At the r2SCAN level, Hg₃Te₂Cl₂ [I2₁3, #199] shows a cell volume per atom of 30.2 Å3/atom. When it is measured, the volume is 29.01 Å³/atom (diffraction). According to r2SCAN + SOC, CaZr2Ni9 [R-3m] has a magnetization due to electron spin of 0.11 T. At the PBEsol level, MgGa2SiO6 [R3] shows a formation energy per atom of -2.39 eV per atom. At the r2SCAN+rVV10 level, SrBa₂S₃ [P3̄m1, #164] shows a bulk-to-shear modulus ratio of 1.69, a longitudinal sound velocity vL of 4.60 km s⁻¹, a sound velocity vT (shear mode) of 2.65 km s⁻¹, an average sound velocity of 2.94 km s⁻¹, a θD of 279 K and a minimum lattice contribution to the thermal conductivity of 0.56 W m⁻¹ K⁻¹. According to r2SCAN, the 99Ru Mössbauer spectrum of Mg3RuRh2Ga3 [P-62m] has an isomeric shift of ruthenium referred to Ru metal of -0.37 mm/s, an eQV_zz(Ru) of -0.41 mm/s, a principal EFG component Vzz at the Ru site of -5.35 ×10²¹ V/m² and a η of the EFG at Ru of 0.00. According to r2SCAN, Ni₂Sb₃Te [Pm, #6] has an electronic DOS at the Fermi energy of 0.42 per eV per atom. At the r2SCAN+U shifted to the HSE06 gap level, NiPbNa₂F₆ [C2/m, #12] shows an index of refraction along b at a wavelength of 589 nm of 1.59, a refractive index n for 589 nm light polarised at 26° to the c axis of 1.60 and a RI at 589 nm (vibration direction 59° from a) of 1.60. At the r2SCAN+rVV10 shifted to the HSE06 gap level, ZrSnTe4 [Cmc21] shows a n(0) of 3.59, an electronic dielectric constant of 12.9, an index of refraction at 589 nm of 4.25, a long-wavelength Δn of 0.542, an optical birefringence at 589 nm of 0.858 and a direct optical absorption onset E_onset at 1 μm⁻¹ of 1.07 eV. According to HSE06, MoNbSi₄ [P4/mmm, #123] has an elastic constant C33 of 484.9 GPa, an elastic constant C44 of 215.3 GPa, a νH of 0.169, a polycrystalline longitudinal elastic wave velocity vl of 8.567 km s⁻¹, a vt (polycrystal) of 5.409 km s⁻¹ and a Debye temperature from elastic constants of 737.7 K. At the PBEsol level, AgNi₂Ru [R3̄m, #166] shows a Debye temperature from elastic constants of 410.8 K. According to r2SCAN, Ca8As5Br [I-4] has a modulus of rigidity of 28 GPa and an E-modulus of 69 GPa. At the PBEsol level, BeZn3SeTe3 [R3m] shows a compression modulus of 55 GPa. According to the study of adsorption in the RPA (on RPBE's orbitals and structures), the (10-11) surface of Ta2NbN3 [P-62m] (sites: 2) has a RPA energy of atop CO relative to its most stable non-atop site of -0.05 eV. At the HSE06, with r2SCAN's spin-orbit correction level, Co2Si-type Sr₂Ge (wavelength: 850, thickness: 1500, diameter: 30, bias: 3, gap: HSE06, bands: hse06) shows a computed absorber energy bandgap (Eg) in the photodiode of 0.78 eV. According to r2SCAN, Ag₂Rh₂Ca₅ [Cmce, #64] has an unscreened free-carrier plasma energy ħω_p of 2.39 eV, a lowest principal unscreened plasma frequency of 2.28 eV, a lowest plasmon frequency of 9.37 eV, a negative of the ratio of the real to the imaginary part of the permittivity at 633 nm of 0.27, a total solar absorptance of an opaque surface of 42 % and a luminous transmittance T_lum for a 10 nm thin film of 34 %. At the r2SCAN level, Pd₆CrTa [P4/mmm, #123] shows a Cr-site μ_spin magnitude (incl. SOC) of 3.55 μB. According to r2SCAN, Sc₂PmLi₃S₆ [C2/m, #12] has an energy offset between the first and second valence bands of 0.00 eV. According to r2SCAN+rVV10, Ce₅SrP₆ [C2/m, #12] has a total magnetic moment per atom of 0.33 Bohr magnetons per atom. According to r2SCAN, Cr2CoRh [Pmmm] has a CIE L* of 80, a CIE a* of -3, a CIELAB b* of -4 and a chroma in the CIE L*a*b* colour space of 4. According to r2SCAN+rVV10, GaVSe3 [P21/m] has a ΔE_hull of 74 meV atom⁻¹, an energy of cohesion of 3.99 eV per atom and a crystal density of 5.15 g/cc. At the HISS level, a zirconium substitutional on hafnium in ZnNiRhHf [I4̄m2, #119] (1/8 substitution) shows a DOS within ~0.4 eV of EF of 0.271 states/eV per atom. At the r2SCAN shifted to the HSE06 gap level, Al₂CaSrSi₂N₆ [P1, #1] shows a n(0) of 2.05, an electronic dielectric constant of 4.22, an index of refraction at 589 nm of 2.10, a long-wavelength Δn of 0.045, an optical birefringence at 589 nm of 0.052 and a νd of 35. At the r2SCAN+rVV10 with HSE06 band edges level, the SiO₂ (0001) (quartz type)/Pb (001) interface shows a Schottky barrier to the conduction band of 1.83 eV. At the r2SCAN level, AgNa₂KO₂ [Pnnm, #58] shows a formation energy per atom of -1.12 eV per atom. According to PBEsol, Cu₃CdBe₃S₇ [R3m, #160] has a formation energy per atom of -0.57 eV per atom. At the HSE06 level, a configurationally random alloy of GeSe₀.₇₅S₁.₂₅ [Fdd2, #43] shows a computed Eg^SOC of 2.95 eV. According to r2SCAN, In₄SeS₅ [Imma, #74] has a cell volume per atom of 24.3 Å3/atom. At the r2SCAN level, V₂PbCs₂O₇ [R3̄m, #166] shows an electron effective mass of 2.90 mₑ. At the PBEsol level, cotunnite-type PbBr2 [Pnma] shows a compression modulus of 23 GPa. According to r2SCAN+U, Na-ordered P2-Co₂NaO₄ [Pmmn, #59] has a total magnetic moment per atom of 0.00 Bohr magnetons per atom. At the G₀W₀@r2SCAN (with r2SCAN's spin-orbit coupling added) level, HfTiO4 [P2/c] shows a computed smallest direct gap from G0W0 with spin-orbit coupling of 5.19 eV and a computed ΔEg (direct minus fundamental, SOC-corrected G0W0) of 0.02 eV. According to PBEsol, Al₄Co₅Ti₃ [Pmm2, #25] has a cell volume per atom of 12.7 Å3/atom.